Calculated properties

[PBE0@PBE] hexagonal sodium antimonide [P6_3/mmc], (0001) in-plane biaxial strain of +2%: theoretical direct band gap = 1.521 eV [experiment: Na3Sb (hexagonal, P63/mmc): band gap = 1.1 eV (n-type photocathode)]
[r2SCAN+rVV10] tetragonal thallium silver telluride Tl3Ag2Te6 [I4/mmm]: heat of formation = -0.2 eV per atom
[DFT (r2SCAN)] rhombohedral intermetallic BaLaFe7 [R-3m]: mass density = 7.06 g/cc, energy relative to competing phases = 318 meV per atom, atomisation energy per atom = 3.97 eV per atom, DOS at the Fermi level = 0.52 per eV per atom
[hybrid DFT (HSE06)] orthorhombic zinc hydroxide [P2_12_12_1]: theoretical Eg (direct) = 4.93 eV
[DFT-PBE] trigonal Sc2GaBN4 [P3m1], with the lattice vectors of GaAl2BN4: theoretical band gap Eg = 2.4 eV
[r2SCAN+rVV10, harmonic] orthorhombic lithium cadmium bromide Li2CdBr4 [Pmn2_1]: min ω_opt(Γ) (r2SCAN, < 0 if imaginary) = 32 cm^-1, highest Γ-point phonon frequency without LO-TO splitting (r2SCAN) = 350 cm^-1, min. cell-doubling phonon freq. (r2SCAN, imaginary as negative) = 22 cm^-1, frequency of the most unstable phonon mode from r2SCAN (negative, or 0 if all modes are stable) = 0 cm^-1, r²SCAN maximum phonon frequency ω_max = 374 cm^-1, mode-averaged phonon frequency ω_avg from the r2SCAN meta-GGA = 156 cm^-1
[r2SCAN+rVV10] orthorhombic ordered WS1.5Te0.5 [Pmc2_1], free-standing 2D crystal, 2L: energy of cleavage = 0.4 J/m²
[DFT (r2SCAN)] K2GaPb6 [P-3m1]: mass density = 7.90 g/cc, energy relative to competing phases = 38 meV per atom, atomisation energy per atom = 2.55 eV per atom, DOS at the Fermi level = 0.36 per eV per atom
[DFT (r2SCAN)] cristobalite-type boron arsenate, at 3 gigapascals (remark: doubtful): hole effective mass (harmonic mean over directions) = 2.193 m0
[GW (G0W0@PBE)] zinc-blende LiI [F-43m]: theoretical band gap Eg = 6.4 eV [experiment: LiI (rock salt, Fm-3m): band gap = 6.1 eV (mostly low-temperature values)]
[r2SCAN+rVV10] hexagonal potassium magnesium bromide KMgBr3 [P6_3/mmc]: magnetization M = 0.0 μ_B/atom
[HSE06@PBE] hexagonal Mg2PCl [P-6m2], (11-20) slab, t_film = 13.4 Å: theoretical band gap Eg = 2.3 eV
[PBE+D3(BJ)] cubic carbon [Fd-3m], at 6 gigapascals: mean atomic volume = 6 Å³/atom [experiment: C (Fd-3m) at ambient pressure: volume = 5.67 Å³/atom (diffraction)]
[DFT-PBEsol] Ti2InC [P63/mmc], at 10 GPa: unit-cell parameter a = 3.048 Å, cell parameter along the c axis = 13.71 Å, mass density = 6.704 g/cc, mean nearest-neighbour (NN) spacing = 2.286 Å, smallest first-neighbour distance of indium = 2.915 Å, distance from In to its farthest first-shell neighbor = 3.048 Å [experiment: Ti2InC (211 MAX phase, hexagonal, P63/mmc) at ambient pressure: a = 3.133, c = 14.1 Å (powder, 300 K, synchrotron XRD); Ti2InC (P63/mmc) at ambient pressure: density = 6.2 g/cm³ (theoretical density from lattice parameters)]
[DFT-PBE] tetragonal intermetallic Co2NiIrAl4 [P4/mmm], 1/1 SL (remark: doubtful): highest spin moment of any atom = 0.123 Bohr magnetons
[DFT-PBEsol] zinc selenide, at 0.5 gigapascals: Hill shear modulus = 28.70 GPa, Young's modulus (Voigt–Reuss–Hill average) = 75.51 GPa, single-crystal elastic constant C11 = 91.75 GPa, single-crystal elastic constant C12 = 56.41 GPa, single-crystal elastic constant C44 = 39.73 GPa [experiment: ZnSe (F-43m) at ambient pressure: shear modulus = 29 GPa (polycrystal, 298 K), Young's modulus = 75.4 GPa (polycrystal, ultrasonic pulse-echo overlap), C44 = 40.6 GPa (298 K); ZnSe (cubic, F-43m) at ambient pressure: C12 = 49.8 GPa; ZnSe (zincblende, F-43m) at ambient pressure: C11 = 90 GPa (298 K)]